| Formula | Symmetry | Case | Method | Result | experiment |
|---|---|---|---|---|---|
| hexagonal Nb₄GaC₂ | #194 | double counting: fixed, bands: pbesol, kelvin: 600 | PBEsol+DMFT at 600 K with a fixed double counting, paramagnetic | DMFT gap in the paramagnetic phase 0.0 eV; ratio of the DMFT effective mass to the band mass 1.09; DMFT Sommerfeld coefficient per mole of formula units 6.0 mJ/(mol K²); maximum persistent local magnetic moment along one axis in the paramagnetic state (DMFT) 0.08 μB; largest single-axis instantaneous local moment from dynamical mean-field theory 1.70 μB | - |
| hexagonal MnPd₅ | #189 | double counting: fixed, kelvin: 600 | r²SCAN+DMFT at 600 K with a fixed double counting, paramagnetic | DMFT gap in the paramagnetic phase 0.0 eV; maximum persistent local magnetic moment along one axis in the paramagnetic state (DMFT) 4.20 μB; largest single-axis instantaneous local moment from dynamical mean-field theory 4.27 μB | - |
| Fe3Co2 | R-3m | double counting: fixed, kelvin: 600 | r²SCAN+DMFT at 600 K with a fixed double counting, paramagnetic | DMFT gap in the paramagnetic phase 0.0 eV; maximum persistent local magnetic moment along one axis in the paramagnetic state (DMFT) 2.17 μB; largest single-axis instantaneous local moment from dynamical mean-field theory 2.54 μB | - |
| monoclinic V₃Te₄ | #12 | - | r²SCAN+DMFT at 600 K with a fixed double counting, paramagnetic | DMFT gap in the paramagnetic phase 0.0 eV; largest single-axis instantaneous local moment from dynamical mean-field theory 2.82 μB; maximum persistent local magnetic moment along one axis in the paramagnetic state (DMFT) 2.52 μB | - |
| W3Mn2C | P4132 | double counting: fixed, bands: r2scan, kelvin: 600 | r²SCAN+DMFT at 600 K with a fixed double counting, paramagnetic | DMFT gap in the paramagnetic phase 0.0 eV; long-time local moment from DMFT 1.27 μB; DMFT instantaneous local magnetic moment 2.43 μB | - |
| monoclinic VSiO₃ | #15 | double counting: following, bands: pbesol, kelvin: 600 | PBEsol+DMFT at 600 K, paramagnetic | DMFT gap in the paramagnetic phase 2.8 eV; maximum persistent local magnetic moment along one axis in the paramagnetic state (DMFT) 2.95 μB; largest single-axis instantaneous local moment from dynamical mean-field theory 3.01 μB | - |
| monoclinic Hf₂NiGa₃ | #8 | - | r²SCAN+DMFT at 600 K with a fixed double counting, paramagnetic | DMFT gap in the paramagnetic phase 0.0 eV; ratio of the DMFT effective mass to the band mass 1.07; DMFT Sommerfeld coefficient per mole of formula units 5.7 mJ/(mol K²); largest single-axis instantaneous local moment from dynamical mean-field theory 1.01 μB; maximum persistent local magnetic moment along one axis in the paramagnetic state (DMFT) 0.05 μB | - |
| monoclinic Ni₂Pd₁₆B₃ | #12 | double counting: fixed, bands: pbesol, kelvin: 600 | PBEsol+DMFT at 600 K with a fixed double counting, paramagnetic | DMFT gap in the paramagnetic phase 0.0 eV; maximum persistent local magnetic moment along one axis in the paramagnetic state (DMFT) 0.72 μB; largest single-axis instantaneous local moment from dynamical mean-field theory 1.08 μB | - |
| Ni13Pt2 | P-1 | double counting: fixed, kelvin: 600 | r²SCAN+DMFT at 600 K with a fixed double counting, paramagnetic | DMFT gap in the paramagnetic phase 0.0 eV; maximum persistent local magnetic moment along one axis in the paramagnetic state (DMFT) 0.34 μB | - |
| MoMn2B4 | Immm | - | r²SCAN+DMFT at 600 K with a fixed double counting, paramagnetic | DMFT gap in the paramagnetic phase 0.0 eV; largest single-axis instantaneous local moment from dynamical mean-field theory 2.26 μB; maximum persistent local magnetic moment along one axis in the paramagnetic state (DMFT) 1.33 μB | - |
| hexagonal MoRu₃ | #187 | - | PBEsol+DMFT at 600 K with a fixed double counting, paramagnetic | DMFT gap in the paramagnetic phase 0.0 eV; ratio of the DMFT effective mass to the band mass 1.14; DMFT Sommerfeld coefficient per mole of formula units 11.2 mJ/(mol K²); largest single-axis instantaneous local moment from dynamical mean-field theory 1.76 μB; maximum persistent local magnetic moment along one axis in the paramagnetic state (DMFT) 0.10 μB | - |
| hexagonal YFe₄B | #191 | double counting: fixed, bands: r2scan, kelvin: 600 | r²SCAN+DMFT at 600 K with a fixed double counting, paramagnetic | DMFT gap in the paramagnetic phase 0.0 eV; maximum persistent local magnetic moment along one axis in the paramagnetic state (DMFT) 1.60 μB; largest single-axis instantaneous local moment from dynamical mean-field theory 2.25 μB | - |
| tetragonal Fe₃Co₄Ge | #123 | - | PBEsol+DMFT at 600 K with a fixed double counting, paramagnetic | DMFT gap in the paramagnetic phase 0.0 eV; largest single-axis instantaneous local moment from dynamical mean-field theory 2.76 μB; maximum persistent local magnetic moment along one axis in the paramagnetic state (DMFT) 2.50 μB | - |
| orthorhombic Rb₂Mn₃S₄ | #72 | double counting: following, bands: pbesol, kelvin: 600 | PBEsol+DMFT at 600 K, paramagnetic | DMFT gap in the paramagnetic phase 2.84 eV; maximum persistent local magnetic moment along one axis in the paramagnetic state (DMFT) 4.73 μB; largest single-axis instantaneous local moment from dynamical mean-field theory 4.76 μB | - |
| orthorhombic MnAlGe | #43 | double counting: fixed, bands: pbesol, kelvin: 600 | PBEsol+DMFT at 600 K with a fixed double counting, paramagnetic | DMFT gap in the paramagnetic phase 0.2 eV; maximum persistent local magnetic moment along one axis in the paramagnetic state (DMFT) 0.43 μB; largest single-axis instantaneous local moment from dynamical mean-field theory 2.11 μB | MnAlGe (P4/nmm): band gap = 0 eV (metallic, no gap) |
| tetragonal Ta₅Mn₄Ru | #123 | - | r²SCAN+DMFT at 600 K with a fixed double counting, paramagnetic | DMFT gap in the paramagnetic phase 0.0 eV; ratio of the DMFT effective mass to the band mass 1.09; DMFT Sommerfeld coefficient per mole of formula units 8.2 mJ/(mol K²); largest single-axis instantaneous local moment from dynamical mean-field theory 1.64 μB; maximum persistent local magnetic moment along one axis in the paramagnetic state (DMFT) 0.09 μB | - |
| tetragonal Ta₄MoC₄ | #87 | - | r²SCAN+DMFT at 600 K with a fixed double counting, paramagnetic | DMFT gap in the paramagnetic phase 0.0 eV; ratio of the DMFT effective mass to the band mass 1.05; DMFT Sommerfeld coefficient per mole of formula units 5.5 mJ/(mol K²); DMFT instantaneous local magnetic moment 1.725 μB; long-time local moment from DMFT 0.10 μB | - |
| MnIn4 | Im-3m | - | PBEsol+DMFT at 600 K with a fixed double counting, paramagnetic | DMFT gap in the paramagnetic phase 0.0 eV; DMFT instantaneous local magnetic moment 2.713 μB; long-time local moment from DMFT 2.02 μB | - |
| MnMoN | Pmn21 | double counting: following, bands: r2scan, kelvin: 600 | r²SCAN+DMFT at 600 K, paramagnetic | DMFT gap in the paramagnetic phase 0.0 eV | - |
| tetragonal HfVCrC | #129 | double counting: fixed, bands: pbesol, kelvin: 600 | PBEsol+DMFT at 600 K with a fixed double counting, paramagnetic | DMFT gap in the paramagnetic phase 0.0 eV; ratio of the DMFT effective mass to the band mass 1.40; DMFT Sommerfeld coefficient per mole of formula units 13.7 mJ/(mol K²); maximum persistent local magnetic moment along one axis in the paramagnetic state (DMFT) 0.63 μB; largest single-axis instantaneous local moment from dynamical mean-field theory 2.16 μB | - |
| monoclinic Ni₆Zn₅Al | #10 | - | PBEsol+DMFT at 600 K with a fixed double counting, paramagnetic | DMFT gap in the paramagnetic phase 0.0 eV; ratio of the DMFT effective mass to the band mass 1.30; DMFT Sommerfeld coefficient per mole of formula units 12.6 mJ/(mol K²); largest single-axis instantaneous local moment from dynamical mean-field theory 0.92 μB; maximum persistent local magnetic moment along one axis in the paramagnetic state (DMFT) 0.00 μB | - |
| rhombohedral Mn₃Co₃Ga₂ | #160 | j: 0.9, double counting: fixed, bands: r2scan, kelvin: 600 | r²SCAN+DMFT at 600 K with J = 0.9 eV and a fixed double counting, paramagnetic | DMFT gap in the paramagnetic phase 0.0 eV; maximum persistent local magnetic moment along one axis in the paramagnetic state (DMFT) 3.53 μB; largest single-axis instantaneous local moment from dynamical mean-field theory 3.70 μB | - |
| tetragonal Ru₄AlSi₃ | #139 | - | PBEsol+DMFT at 600 K with a fixed double counting, paramagnetic | DMFT gap in the paramagnetic phase 0.0 eV; ratio of the DMFT effective mass to the band mass 1.08; DMFT Sommerfeld coefficient per mole of formula units 3.8 mJ/(mol K²); largest single-axis instantaneous local moment from dynamical mean-field theory 1.38 μB; maximum persistent local magnetic moment along one axis in the paramagnetic state (DMFT) 0.00 μB | - |
| orthorhombic MgCoAl | #74 | double counting: fixed, bands: r2scan, kelvin: 600 | r²SCAN+DMFT at 600 K with a fixed double counting, paramagnetic | DMFT gap in the paramagnetic phase 0.0 eV; maximum persistent local magnetic moment along one axis in the paramagnetic state (DMFT) 0.40 μB; largest single-axis instantaneous local moment from dynamical mean-field theory 1.34 μB | - |